formula	space group	case	functional	remark	result	experiment
Fe3CoNi2	P-3m1	-	r²SCAN	-	formation energy per atom 0.0 eV per atom	-
monoclinic La$_{3}$NOS$_{2}$	C2/m	vacant nitrogen site (Va$_{N}$), in the growth that favours it most	r2SCAN with HSE06 band edges	further charges may be stable	E$_{form}$ at the VBM (q = +3) -4.82 eV; E$_{form}$ at the VBM (q = +2) -3.43 eV	-
orthorhombic AmBNa$_{2}$O$_{5}$	Cmcm	-	r²SCAN	-	shortest B–O distance 1.36 angstrom; shortest Am–O distance 1.88 angstrom; shortest Na–O distance 2.37 angstrom	-
orthorhombic intermetallic Ta$_{3}$W$_{6}$NbCo$_{2}$	Immm	-	r²SCAN	-	density ρ 16.22 g cm⁻³; average distance from each atom to its closest neighbor 2.702 angstrom; unit-cell parameter a 4.464 angstrom; lattice constant b 8.964 angstrom; unit-cell edge length c 9.500 angstrom; avg. NN distance at the Co site (8 neighbors) 2.714 angstrom	-
film of NaScO$_{2}$(0001) (R$\bar{3}$m) on K$_{2}$S(111) (Fm$\bar{3}$m)	-	-	r2SCAN+rVV10	-	separation work 0.99 J m-2; shortest interatomic distance across the interface 2.55 angstrom; interface dipole Δ -1.99 eV	-
monoclinic zirconium dioxide	-	aluminum–yttrium complex (Al$_{Zr}$–Y$_{Zr}$)	HSE06	the host may rearrange around Al_Zr–Y_Zr(0)	(0/−2) CTL above the VBM 1.53 eV; (0/−2) CTL below the CBM 3.68 eV	-
orthorhombic intermetallic Zr$_{2}$Ni	Pnma	-	r²SCAN	-	computed band-gap energy 0.0 eV	Zr2Ni (I4/mcm): band gap = 0 eV (a metal, no gap)
diamond-cubic carbon	-	vacancy-mediated antimony diffusion on the carbon sublattice, 1- charge state	HSE06	r2SCAN's barrier changed by -0.91 eV from the smaller supercell to the larger, so it may not be converged in the cell's size	migration barrier in all three dimensions 10.29 eV; energy at the top of the highest solute-atom jump 10.29 eV	-
C2HN3	Cmc21	at 600 K	r²SCAN	-	median speed of heat-carrying phonons 8.4 km/s	-
Bi6TeO12	R-3	interstitial H, in the growth that favours it most	r2SCAN+rVV10 with HSE06 band edges	further charges may be stable	energy of defect formation with the Fermi level at the gap centre 0.41 eV	-
monoclinic Br$_{2}$Cu$_{2}$O$_{6}$Sr$_{2}$Te	P2$_{1}$/c	-	r²SCAN	-	rms displacement of Te along the a axis at 298 K 0.085 angstrom; square root of the b-axis mean-square displacement of Te at 298 K 0.057 angstrom; u$_{rms}$,∥c(Te, 298 K) 0.063 angstrom; rms displacement of Br along the a axis at 298 K 0.117 angstrom; square root of the b-axis mean-square displacement of Br at 298 K 0.116 angstrom; u$_{rms}$,∥c(Br, 298 K) 0.165 angstrom	-
monoclinic GaS$_{2}$SeY$_{4}$	P2/m	-	r²SCAN	-	shortest Y–S distance 2.79 angstrom; shortest Y–Ga distance 2.82 angstrom; shortest Y–Se distance 2.89 angstrom	-
orthorhombic hafnia	Pca2$_{1}$	aluminum–titanium complex (Al$_{Hf}$–Ti$_{Hf}$)	HSE06	Al_Hf–Ti_Hf(-8) may not be converged; some electrons of Al_Hf–Ti_Hf(-8) may be the host's own	(−3/−8) CTL above the VBM 5.99 eV; (−3/−8) CTL below the CBM 0.10 eV	-
CaGa2O4	P21/c	Cr on Ga's site, site 4e at 0.24 0.06 0.37	r2SCAN with HSE06 band edges	-	number of unpaired spins in charge state +3 0.00; number of unpaired spins in charge state +2 1; number of unpaired spins in charge state +1 2; number of unpaired spins in charge state 0 3; number of unpaired spins in charge state -1 4	-
hexagonal dipotassium disulfide	P6$_{3}$/mmc	-	HSE06	-	computed smallest direct gap 2.669 eV	-
Si$_{24.1}$P$_{5.3}$B$_{3.6}$O$_{66.9}$ glass	-	-	r2SCAN+rVV10	a learned potential made the glass; this method failed its lab check; its conductivities tend to be low	AF thermal conductivity at room temperature 0.822 W/m·K; thermal diffusivity a (T = 300 K) 0.492 mm²/s	-
triclinic CuMn$_{2}$O$_{8}$P$_{2}$	P$\bar{1}$	at 600 K	r2SCAN+U	-	median free path ℓ of the phonons that carry heat 16 nm; median speed of heat-carrying phonons 2.8 km/s; median lifetime of heat-carrying phonons 4.9 ps	-
amorphous Si27Ge18Te50Se5	-	-	r²SCAN	a learned potential made the glass	static relative permittivity ε$_{r}$ 13.369	-
monoclinic Rh$_{5}$Si$_{4}$ (rhodium silicide)	P2$_{1}$/m	(100) surface plane	r²SCAN	-	surface formation energy 1.8 J m-2	-
trigonal AgInP$_{2}$Se$_{6}$	P$\bar{3}$1c	bromine substituting for selenium (Br$_{Se}$), in the growth that favours it most	r2SCAN+rVV10 with HSE06 band edges	-	E$_{form}$ at the VBM (q = +1) 0.45 eV; E$_{form}$ at the VBM (q = 0) 1.33 eV; E$_{form}$ at the VBM (q = -1) 2.31 eV	-
triclinic Al$_{2}$Be$_{2}$NP$_{5}$Si$_{2}$	P1	-	GW (G₀W₀@r2SCAN)	-	computed band-gap energy 1.9 eV	-
WBN glass (atomic ratio W:B:N = 56:10:34)	-	-	r²SCAN	a learned potential made the glass	harmonic specific heat at 500 K 0.207 J/(g K); harmonic specific heat at 600 K 0.213 J/(g K)	-
monoclinic intermetallic YMgAu$_{4}$	C2/m	-	r²SCAN	-	width of the energy range where the principal components of Re ε differ in sign 0.00 eV; average imaginary part of the interband relative permittivity (800–2500 nm) 23	-
Bi12SiO20	I23	-	revTPSS	-	volume per atom 16 Å³ per atom	volume = 15.63 Å³/atom (diffraction)
tetragonal Ti$_{3}$Se$_{2}$ (titanium selenide)	I4/mmm	-	rVV10	without LO-TO splitting	highest optical phonon frequency at Γ 312 cm⁻¹	-
Sn(SCN)F	Pnma	-	r2SCAN with spin–orbit coupling	-	SOC-induced valence-band spin splitting 0.00 meV; spin-splitting parameter α of the valence band 0.00 eV Å; SOC-induced conduction-band spin splitting 0.00 meV; spin-splitting coefficient α for conduction electrons 0.00 eV Å	-
orthorhombic BaNiHfS$_{3}$ (barium nickel hafnium sulfide)	Cmcm	-	r²SCAN	-	plasma energy 0.43 eV; Fermi velocity v$_{F}$ (rms) 1.39 ×10⁵ m/s; λ × ρ$_{0}$ 399 ×10⁻¹⁶ Ω m²; minimum plasma energy ħω_p 0.14 eV; ω$_{p}$,max 0.59 eV; resistivity–mean free path product along the best axis 230 ×10⁻¹⁶ Ω m²	-
monoclinic BiO$_{9}$Sb$_{3}$	P2$_{1}$/m	lead substituting for bismuth (Pb$_{Bi}$), in equilibrium with the phases into which the crystal would decompose	r2SCAN with HSE06 band edges	-	E$_{form}$ at the VBM (q = -1) 2.99 eV	-
Pr2SiO4Te	Pbcm	-	r²SCAN	-	average Bader volume per Pr atom 17.8 Å^3; average Bader volume per Si atom 2.8 Å^3; average Bader volume per O atom 13.9 Å^3; average Bader volume per Te atom 37.3 Å^3	-
LaTi2PdAu	I4mm	on the lattice of LaTi2PdRh	HSE06	-	min. optical phonon freq. at Γ (imag. as negative) 105.6 cm⁻¹	-
CuInSeS	Cc	Tb on In's site, in the growth that favours it most	r2SCAN with HSE06 band edges	-	energy of defect formation with the Fermi level at the gap centre 1.17 eV	-
rock-salt indium phosphide	-	-1.5% uniaxial strain along [111]	GGA-PBEsol	-	min. optical phonon freq. at Γ (imag. as negative) 173.9 cm⁻¹	-